[HSE06 on a learned potential's paths] lime (calcium oxide), diffusion of interstitial calcium, ion charge: 2, path: the easiest: migration barrier = 0.83 eV
[DFT (r2SCAN)] LaCu5 in F-43m: enthalpy of formation = -0.09 eV atom⁻¹; vs experiment: LaCu5 (P6/mmm): formation enthalpy = -75.7 kJ/mol (298 K)
[r2SCAN with HSE06 band edges] baddeleyite-type tantalum oxynitride, nitrogen antisite on the oxygen site (N_O) (remark: further charges may be stable): trap level E_t − E_v (+3/-1) = 1.00 eV, trap depth E_c − E_t (+3/-1) = 2.12 eV
[DFT (r2SCAN)] interface between Sc5Si3 and Si(110), with segregated F: interfacial energy = -0.92 J/m^2
[DFT (r2SCAN)] Ce4ZrO10 in R-3m: ab-plane hole mass = 2.0 m0
[DFT (r2SCAN)] TiNi2Ga in P4/mmm: 300 K lattice-scattering resistivity in the basal plane = 76.12 μΩ cm, c-axis resistivity due to electron-phonon scattering at 300 K = 73.85 μΩ cm, e-ph coupling constant = 1.149, electronic mean free path at T = 300 K = 2.438 nm
[DFT (r2SCAN)] Sc2Ir4AlSi3 in P-4m2: distance between the nearest iridium and silicon atoms = 2.30 Å, distance between the nearest iridium and aluminum atoms = 2.44 Å, distance between the nearest scandium and iridium atoms = 3.05 Å
[r2SCAN+U] YMnGeO5 in P-1, calculated at 600 K: 50% quantile of the κ_L-weighted phonon frequency distribution for a 100 nm grain size = 86 cm⁻¹, 90% quantile of the κ_L-weighted phonon frequency distribution for a 100 nm grain size = 407 cm⁻¹
[DFT (r2SCAN)] V6NiAs in Pm-3: L* = 84, a* = 1, CIE 1976 b* coordinate = 3, C* (CIELAB color) = 4
[DFT (r2SCAN)] V3C2 in R-3c: PDOS(E_F) of vanadium 3d orbitals per eV per atom of V = 1.06, PDOS(E_F) of carbon 2p orbitals per eV per atom of C = 0.12
[DFT (r2SCAN)] Ta2GeSi3 in Amm2: electronic DOS in a window of about ±0.2 eV centered on the Fermi energy = 0.265 states/eV per atom, direction-averaged Drude plasma frequency = 5.780 eV, ρ × λ (directional average) = 13.14 10⁻¹⁶ Ω m²
[r2SCAN+D4] chalcostibite CuSbS2 in Pnma: lattice parameter a = 6.047 Å, unit-cell edge length b = 3.773 Å, lattice parameter c = 14.423 Å; vs experiment: a = 6.018, b = 3.796, c = 14.495 Å (diffraction, on the paper's own axes)
[r2SCAN+rVV10] C18H32O22Y2 in P-1: atomic volume = 9.5 Å3/atom
[hybrid DFT (HSE06)] β-dicalcium silicate, fluorine replacing oxygen (F_O), 4e site (0.28, 0.51, 0.06): trap level E_t − E_v (+1/-1) = 5.31 eV, trap depth E_c − E_t (+1/-1) = 1.34 eV
[r2SCAN+rVV10] Cu(IO3)2·2H2O in P2_1/c: VB1–VB2 splitting in the spin channel of the VBM = 0.32 eV
[DFT (r2SCAN)] HfZr in Pmma: single-crystal elastic constant C44 = 52.5 GPa, single-crystal elastic constant C55 = 46.1 GPa, single-crystal elastic constant C66 = 48.3 GPa
[hybrid DFT (HSE06)] BaInP in Pnma, (100) surface, 3.8 Å film (remark: doubtful: it includes the strain energy of another functional's geometry): surface energy γ = 0.52 J/m^2
[DFT (r2SCAN)] Mg6Ag10Zn in P-31m: R(450 nm) = 79 %, R(550 nm) = 75 %, R(633 nm) = 79 %, R(650 nm) = 80 %
[DFT (r2SCAN)] MgTiSiO5 in Cc: electron effective mass in a direction tilted 10 degrees from the c axis = 1.4 m0, CB effective mass m_e* at 10° from the a* direction = 8.0 m0, effective mass of electrons along the crystallographic b axis = 9.4 m0
[DFT (r2SCAN)] Sc2Pt9Au in P4/mmm: wavelength of the dip in R(λ) = 700 nm, dip reflectivity R_dip = 53 %
[r2SCAN with HSE06 band edges] SrLaMgTaO6 in Pc, Y on Sr's site (remark: further charges may be stable): trap level E_t − E_v (+1/0) = 4.83 eV, trap depth E_c − E_t (+1/0) = 0.97 eV
[DFT (PBEsol)] orthorhombic silver gallium selenide: calculated band gap = 0.36 eV; vs experiment: AgGaSe2 (Pna21): band gap = 1.83 eV (nanostructure, UV-vis absorption edge extrapolation)
[hybrid DFT (HSE06)] alpha-Cu2P2O7 in C2/c, (001) surface, ending in Cu over 2 O, from the bulk band edges: surface electron affinity χ = 4.14 eV
[DFT (r2SCAN)] Ti2GeWN6 in P-1: mass density = 5.50 g/cm³, cohesive energy E_c = 5.92 eV atom⁻¹, N(E_F) = 0.20 per eV per atom
[r2SCAN+rVV10 with HSE06 band edges] MgCd3Te4 in P-43m, tellurium interstitial (Te_i): trap level E_t − E_v (+2/+1) = 0.27 eV, trap depth E_c − E_t (+2/+1) = 1.72 eV, trap level E_t − E_v (+1/0) = 0.33 eV, trap depth E_c − E_t (+1/0) = 1.67 eV
[hybrid DFT (HSE06)] ZnPt3O6 in Cmmm, zinc monovacancy (V_Zn) (remark: further charges may be stable): trap level E_t − E_v (0/-1) = 0.05 eV, trap depth E_c − E_t (0/-1) = 1.18 eV, trap level E_t − E_v (-1/-2) = 0.19 eV, trap depth E_c − E_t (-1/-2) = 1.04 eV
[DFT (r2SCAN)] CuPd2Se2 in Ibam: optical absorption per unit volume of a small spherical particle in water between 400 and 700 nm = 23 μm²/μm³, optical absorption per unit volume of a small spherical particle in water between 700 and 1350 nm = 6.2 μm²/μm³
[DFT (r2SCAN)] Ga4Cr2O9 in P-3c1: shear modulus = 112 GPa, Young's modulus of elasticity = 289 GPa
[DFT (PBEsol)] CaTi2Au3 in P4/mmm (remark: without LO-TO splitting): highest phonon wavenumber at q = 0 (without LO–TO splitting) = 210 cm⁻¹
[rev-vdW-DF2] ZrNbSn2Sb2 in P4mm: enthalpy of formation = -0.33 eV atom⁻¹
[Meep, on r2SCAN+rVV10] SrCu4As2 in R-3m: extinction ratio of the wire-grid polariser at a wavelength of 248 nm = 28.2 dB, TM transmittance of the wire-grid polarizer at 248 nm = 44 %
[DFT (r2SCAN)] Mn2Ni5Ge in Pbam: germanium 4p occupation number per atom = 3.3, DOS-weighted average of E − E_F over occupied Ge 4p states = -4.82 eV